Computed values

According to r2SCAN, HgGe₂Si₂₀P₆H₆ (R-3) has an enthalpy of formation of -0.02 eV/atom.
At the r2SCAN level, Mg₃MoO₆ (R3) shows an enthalpy of formation of -2.64 eV/atom.
According to PBEsol, ScZrIn (I4mm) has an enthalpy of formation of -0.32 eV/atom.
According to optB88-vdW, CsRb2TaPo4 (I-42m) has an enthalpy of formation of -0.65 eV/atom.
At the r2SCAN+rVV10 level, L10 PtHg shows an enthalpy of formation of -0.04 eV/atom.
At the r2SCAN+rVV10 level, Bi₂NiSiS₆ (P-1) shows an enthalpy of formation of -0.46 eV/atom.
According to r2SCAN+rVV10, Ba8RhAs3Cl4 (R-3m) has an enthalpy of formation of -1.84 eV/atom.
At the r2SCAN level, Si7C (P-43m) shows an enthalpy of formation of 0.19 eV/atom.
At the r2SCAN level, MgPdGa (Pnma) shows an enthalpy of formation of -0.59 eV/atom.
At the r2SCAN level, LuPbH (P-6m2) shows an enthalpy of formation of -0.59 eV/atom.
At the HSE06 level, NiAuCo₃In (P-6m2) (remark: doubtful: it includes the strain energy of another functional's geometry) shows an enthalpy of formation of 0.00 eV/atom.
According to LDA, RuCo₂Al₃ (P4/mmm) (remark: doubtful: it includes the strain energy of another functional's geometry) has an enthalpy of formation of -0.65 eV/atom.
According to r2SCAN+rVV10, La₃GeS₂ (P-3m1) has an enthalpy of formation of -1.96 eV/atom.
According to r2SCAN+U+rVV10, FeTa2O6 (P42/mnm) has an enthalpy of formation of -2.85 eV/atom.
At the LDA level, Na₂TlSbSe₄ (I-42m) shows an enthalpy of formation of -0.51 eV/atom.
At the r2SCAN level, Mg₂HgP₂ (P3m1) shows an enthalpy of formation of -0.41 eV/atom.
At the r2SCAN level, Au₃In (Pm-3m) shows an enthalpy of formation of -0.12 eV/atom.
According to r2SCAN, Sc₂NiAl₄Ge₂ (I4/mmm) has an enthalpy of formation of -0.62 eV/atom.
According to HSE06, In₆CN₂ (C2/m) has an enthalpy of formation of 0.50 eV/atom.
At the r2SCAN level, CuRhSe₄ (P2₁/c) shows an enthalpy of formation of -0.34 eV/atom.
According to r2SCAN+rVV10, Ca₂CuZn (R3m) has an enthalpy of formation of -0.14 eV/atom.
According to r2SCAN, Mg₁₆InAl₁₂ (Cm) has an enthalpy of formation of -0.02 eV/atom.
At the r2SCAN level, LiIrPbH₆ (F-43m) shows an enthalpy of formation of -0.19 eV/atom.
At the r2SCAN+U level, Ba₆La₂Co₄O₁₅ (Cc) shows an enthalpy of formation of -2.52 eV/atom.
At the N12 level, Fe₅Ga (Cmmm) shows an enthalpy of formation of -0.11 eV/atom.
According to vdW-DF-cx, HfTiSn₂S₄Se₄ (P1) (remark: doubtful: it includes the strain energy of another functional's geometry) has an enthalpy of formation of -0.87 eV/atom.
At the SevenNet-0 (machine-learned potential) level, NbIrCo₂ (Ama2) shows an enthalpy of formation of -0.29 eV/atom.
According to r2SCAN, MgIn₂Sn (Cmmm) has an enthalpy of formation of -0.01 eV/atom.
According to r2SCAN, Ca3Zn8Ga3 (Immm) has an enthalpy of formation of -0.31 eV/atom.
At the RPA@r2SCAN level, HfInSeS (R3m) (remark: doubtful: it includes the strain energy of another functional's geometry) shows an enthalpy of formation of -1.16 eV/atom.
According to HSE06, corrected for spin-orbit coupling, mohite (dicopper tin trisulfide) has an enthalpy of formation of -0.43 eV/atom. Measurements on it find a formation enthalpy of -263.8 kJ/mol (powder, measured enthalpy of 2CuS + SnS reaction).
At the r2SCAN+rVV10 level, Zn2MoO4(TeO3) (P21) shows an enthalpy of formation of -1.72 eV/atom.